Simulation summary

Task: estimate the HSE06 result for CaFeNiSi₂ (I-4m2, no. 119) (-2% biaxial strain in the (001) plane).
Answer: computed electronic band gap 0.00 eV

Task: estimate the HSE06 result for KCl₅ (Cm, no. 8).
Answer: computed electronic band gap 3.66 eV

Task: estimate the HSE06 result for C₂₄H₂₂Mn₃N₂₈ (C2, no. 5).
Answer: computed electronic band gap 1.81 eV

Task: estimate the r2SCANh result for LuB₃C₃ (P-62m, no. 189).
Answer: computed electronic band gap 0.89 eV

Task: estimate the HSE12+SOC result for BaYCu2Ge2 (P-3m1).
Answer: computed electronic band gap 0.00 eV

Task: estimate the HSE06 result for the random-alloy phase of Pb₀.₈₆₇Zn₀.₁₃₃Te (Fm-3m, no. 225).
Answer: computed electronic band gap 1.29 eV

Q: What does HSEsol give for Hf6GaN (R-3)?
A: The computed electronic band gap is 0.00 eV.

Q: What does r2SCAN+rVV10 give for C₉H₁₈S₂Te (P2₁, no. 4)?
A: The computed electronic band gap is 3.38 eV.

Task: estimate the N12 result for Sr₃MoO₆ (P2₁/c, no. 14) (at 8 GPa).
Answer: computed electronic band gap 2.38 eV

Q: What does HSE06 give for LaBSe₃ (P2₁/c, no. 14)?
A: The computed electronic band gap is 1.82 eV.

Task: estimate the HSE06 result for Cs₂PbNiCl₆ (Fm-3m, no. 225).
Answer: computed electronic band gap 3.39 eV

Task: estimate the DD-r2SCANH result for Hf₃SnO₈ (Immm, no. 71).
Answer: computed electronic band gap 5.51 eV

Task: estimate the HSE06 result for TiMoCN (P-6, no. 174).
Answer: computed electronic band gap 0.00 eV

Q: What does HSE06 give for NaTlBaO₃ (C2/c, no. 15)?
A: The computed electronic band gap is 2.41 eV.

Q: What does HSE06 give for Ta₂O₅ (Pmmn, no. 59) (+1.5% biaxial strain in the (001) plane)?
A: The computed electronic band gap is 3.56 eV.
In the lab, unstrained Ta2O5 (phase not stated) shows a band gap of 4.2 eV (300 K).

Q: What does optB88-vdW give for NiAg (Pmma, no. 51) (spins alternating (100) planes)?
A: The computed electronic band gap is 0.00 eV.

Q: What does HSE06 give for TlCu₃Sc₂S₅ (Cmcm, no. 63)?
A: The computed electronic band gap is 2.07 eV.

Q: What does GLLB-SC give for Zn8SeTe7 (Pmm2)?
A: The computed electronic band gap is 1.71 eV.

Task: estimate the LDA result for rutile GeO₂ (+2.4% uniaxial strain along [110]).
Answer: computed electronic band gap 1.46 eV
In experiments on unstrained GeO2 (rutile, P42/mnm), the band gap is 4.68 eV (10 K, optical absorption).

Q: What does r2SCAN give for Cu₄ZrSnSe₆ (Cm, no. 8) (on the lattice of Cu4ZrSnS6)?
A: The computed electronic band gap is 0.00 eV.

Task: estimate the r2SCAN result for Tl₂Mg₂O₅ (P6₃/mmc, no. 194).
Answer: computed electronic band gap 0.63 eV

Q: What does HSE06 give for YNi₂Sb (P6₃/mmc, no. 194)?
A: The computed electronic band gap is 0.00 eV.

Task: estimate the HSE06 result for KBaLaBr₆ (P-31c, no. 163).
Answer: computed electronic band gap 5.56 eV

Q: What does HSE06+D3 give for K₄Nb₂S₁₁ (Pca2₁, no. 29)?
A: The computed electronic band gap is 2.26 eV.

Q: What does HSE06 give for the (100) surface of CoCuAl (P21/m) (15.4 Å film)?
A: The computed electronic band gap is 0.00 eV.

Q: What does HSE06+D3 give for sulvanite Cu₃NbSe₄ (P-43m, no. 215)?
A: The computed electronic band gap is 2.17 eV.
Experiment gives Cu3NbSe4 (P-43m) a band gap of 2.14 eV (powder, optical absorption).

Q: What does HSE06+D3 give for C₆H₃Cl₃ (C2/c, no. 15) (at 1 GPa)?
A: The computed electronic band gap is 4.59 eV.

Q: What does HSE06 give for MgSb₂ (I4₁22, no. 98)?
A: The computed electronic band gap is 1.40 eV.

Q: What does WC give for CaMg₂Te₃ (P-3m1, no. 164)?
A: The computed electronic band gap is 1.09 eV.

Q: What does GW (G0W0@r2SCAN) give for CoAsO₄ (C2/m, no. 12) (at 2 GPa)?
A: The computed electronic band gap is 3.09 eV.

Q: What does r2SCAN give for Y₂Mg₃Cu (R-3m, no. 166)?
A: The computed electronic band gap is 0.00 eV.

Q: What does GW (G0W0@r2SCAN) give for CdBe₃Te₄ (I-42m, no. 121) (start: r²SCAN)?
A: The computed electronic band gap is 3.22 eV.